Calculated properties

Q: What does r2SCAN give for CuSSb (Pmn2₁)?
A: The elastic modulus c11 is 94.9 GPa, the elastic modulus c12 is 59.3 GPa, the elastic modulus c13 is 61.5 GPa, the elastic modulus c22 is 128 GPa, the elastic modulus c23 is 71.6 GPa and the elastic modulus c33 is 98.8 GPa.

Q: What does r2SCAN give for Ba2ScNpO6 (Fm-3m)?
A: The closest Sc–O contact distance is 2.11 angstrom, the closest Np–O contact distance is 2.13 angstrom and the closest Ba–O contact distance is 3.00 angstrom.

Q: What does r2SCAN give for Fe3N3H2 (Cm)?
A: The mean atomic volume is 10.1 Å3/atom.

Task: estimate the r2SCAN result for BGaSc (P-3m1).
Answer: ρ_calc 4.74 g/cm³, energy above the convex hull of competing phases 212 meV atom⁻¹, cohesive energy 4.90 eV/atom and DOS(EF) 0.55 per eV per atom

Task: estimate the HSE06 result for Mg₂N₈Si₅ (Cc).
Answer: lattice thermal conductivity along the a axis at room temperature from the Boltzmann transport equation with HSE06 11.43 W/(m·K), κL along b at room temperature (BTE, HSE06) 7.96 W/(m·K), HSE06 lattice thermal conductivity κ_lat in the c direction at room temperature from the phonon Boltzmann equation 13.31 W/(m·K), phonon MFP at 50% of cumulative κL at room temperature from the HSE06 Boltzmann transport equation 189.0 nm, direction-averaged LTC in the isotopically pure limit at room temperature (phonon BTE at the HSE06 level) 10.71 W/(m·K) and τ_4ph⁻¹/τ_tot⁻¹ for heat-carrying phonons at room temperature (HSE06, Boltzmann equation) 8.3 %

Task: estimate the r²SCAN+rVV10 result for C₁₄H₁₂N₂O₃ (P-1).
Answer: enthalpy of formation -0.21 eV/atom

Task: estimate the r²SCAN + spin-orbit coupling result for C₁₇H₁₆ClNO₂ (P-1).
Answer: spin-splitting energy ΔE (VB) 0.00 meV, spin-splitting parameter α of the valence band 0.00 eV Å, conduction-band spin splitting 0.00 meV and spin-splitting coefficient α for conduction electrons 0.00 eV Å

Q: What does HSE06 give for NaO₂PPtS₂ (Ima2) (remark: doubtful: it includes the strain energy of another functional's geometry)?
A: The enthalpy of formation is -1.19 eV/atom.

Task: estimate the r2SCAN result for InO₄Ta (Pnc2) (at 300 K).
Answer: median mean free path of heat carriers 57 nm, median heat-carrier speed 2.7 km s⁻¹ and median phonon lifetime (heat-carrying modes) 17 ps

Task: estimate the r2SCAN result for B11 AgZr.
Answer: unit-cell parameter a 3.481 angstrom and unit-cell parameter c 6.605 angstrom
As measured, AgZr (P4/nmm) has a = 3.468, c = 6.603 Å (diffraction).

Q: What does r²SCAN+rVV10 give for the (0001) surface of 2H-Se₂W?
A: The surface ionisation energy is 5.22 eV.
Experimentally, it has a surface ionisation energy of 5.3 eV ((0001) face, photoemission).

Task: estimate the r²SCAN + spin-orbit coupling result for holes in As₄SiTe₇ (P-3m1) (remark: The undoped crystal's own electrons and holes change the coefficient by 10 μV/K or more up to 10¹⁹ per cm³ at 300 K, up to 10²⁰ at 600 K and up to 10²⁰ at 900 K, and the second set's often at heavier doping and lower temperature too. Those values, of which some even have their sign reversed, hang on the gap, and on giving electrons and holes the same relaxation time. r2SCAN usually makes a gap too narrow. HSE06 gives these bands a gap of 0.17 eV).
Answer: Seebeck coefficient (1e+21 cm⁻³ doping, 900 K) 52 μV K⁻¹

Q: What does r²SCAN+rVV10 give for Cl₆Hg₂LiNa (R-3)?
A: The electron DOS effective mass is 0.56 m_0, the NC (300 K) is 1.1e+19 cm⁻³, the ΔE to next CB is 0.68 eV, the effective mass (holes) is 2.2 m_0, the valence-band density-of-states effective mass is 8.0 m_0 and the effective density of states in the valence band at room temperature is 5.7e+20 cm⁻³.

Q: What does r2SCAN give for Ba₂S₃ (I4₁md)?
A: The magnetic moment is 0.00 Bohr magnetons per atom.

Q: What does r2SCAN give for InLaPt₂ (R-3m)?
A: The spectral position of the reflectivity minimum is 460 nm and the dip reflectivity R_dip is 44 %.

Task: estimate the r2SCAN result for Ni₂RhSc (P4/mmm).
Answer: plasma energy 4.65 eV, root mean square (RMS) electron velocity on the Fermi surface 3.94 ×10⁵ m/s, ρλ 9.84 ×10⁻¹⁶ Ω m², ωp,min 4.59 eV, largest principal plasma frequency 4.78 eV and best-axis ρλ 9.39 ×10⁻¹⁶ Ω m²

Q: What does revPBE+D3 give for Ni₃₁Si₁₂ (P321)?
A: The magnetic moment is 0.00 Bohr magnetons per atom.

Q: What does r2SCAN give for Mn₂ScSn₂ (I4/mmm)?
A: The density of states at the Fermi level is 0.48 per eV per atom.

Q: What does r2SCAN give for As₄La₂MnPd₃ (P-4m2)?
A: The La 5d contribution to N(EF) in states per eV per La atom is 0.30, the La 4f contribution to N(EF) in states per eV per La atom is 0.084, the Mn 3d contribution to N(EF) in states per eV per Mn atom is 0.39, the Pd 4d contribution to N(EF) in states per eV per Pd atom is 0.31, the As 4s contribution to N(EF) in states per eV per As atom is 0.040 and the As 4p contribution to N(EF) in states per eV per As atom is 0.31.

Q: What does r²SCAN+rVV10 give for BrFIU (R3m)?
A: The energy above the ground-state hull is 0.0 meV atom⁻¹, the cohesive energy is 4.82 eV/atom, the ρ_calc is 6.78 g/cm³ and the ΔHf (incl. SOC) is -2.307 eV/atom.

Task: estimate the r2SCAN result for BaSrAg2In2 (P-3m1).
Answer: occupation n_5p per In atom 2.8 and band center ε_5p − EF of occupied In states -1.34 eV

Q: What does MACE-MPA-0 (machine-learned potential) give for Ge₂TaV₂ (P4/mbm) (+2% uniaxial strain along [100])?
A: The mean atomic volume is 14.9 Å3/atom.

Q: What does r2SCAN give for ferroelectric LiNbO₃ (R3c)?
A: The elastic modulus c11 is 207 GPa, the elastic modulus c12 is 62.2 GPa, the elastic modulus c13 is 69.2 GPa, the elastic modulus c33 is 241 GPa, the elastic modulus c44 is 59.0 GPa and the elastic modulus c14 is 11.3 GPa.
Measurements on it find a C11 of 203 GPa (single crystal, constant field), a C12 of 53 GPa (single crystal, constant field), a C13 of 75 GPa (single crystal, constant field), a C33 of 245 GPa (trigonal, single crystal, 298 K) and a C44 of 60.1 GPa (trigonal, single crystal, 293 K, ultrasonic).

Q: What does LDA+U give for Cd₂MgTe₄Zn (Pm)?
A: The effective mass of electrons is 0.09 m_0.

Q: What does r²SCAN with HSE06 band edges give for a fluorine-on-oxygen substitution in O₂Si (C222₁) (site 8c at 0.16 0.22 0.95)?
A: The free-to-bound emission linewidth at room temperature (hole capture in charge state 0) is 1.06 eV.

Q: What does r2SCAN give for As₂CaCuMn (I-4m2)?
A: The calculated band gap in the semiconducting spin channel is 0.35 eV.

Q: What does r2SCAN give for CoTi₄Zn (P4/mmm)?
A: The average Bader volume per Ti atom is 13.5 Å3, the average Bader volume per Co atom is 18.0 Å3 and the average Bader volume per Zn atom is 19.3 Å3.

Q: What does PBEsol give for the (110) surface of MgTe₂Zn (I-42d) (20.0 Å film)?
A: The conduction band minimum below the vacuum level is 3.52 eV.

Task: estimate the r²SCAN+rVV10 shifted to the HSE06 gap result for Cs2GdErTe4 (P-3m1).
Answer: n(E ⊥ c) at 589 nm 2.87 and n (E ∥ c, λ = 589 nm) 2.65

Q: What does HSE06 give for Ag/Si junction, Ag(111) on Si(111), with substitutional As on the Si site at the interface (1.95×10¹⁴ per cm²) (remark: the reference site may not be converged; an idealized interface; the same calculation in r2SCAN failed its lab check)?
A: The impurity energy at the interface relative to the Si interior is -1.08 eV.

Q: What does r²SCAN+U give for Ba₂O₇U₂ (Imma) (at 300 K)?
A: The 50% quantile of the κL-weighted phonon frequency distribution is 67 cm-1 and the 90% quantile of the κL-weighted phonon frequency distribution is 428 cm-1.

Q: What does r²SCAN+U give for AgMnO₈P₂ (C2/m)?
A: The Bader partial charge averaged over Ag sites is 1.19 e, the Bader partial charge averaged over Mn sites is 2.13 e, the Bader partial charge averaged over P sites is 3.87 e and the Bader partial charge averaged over O sites is -1.38 e.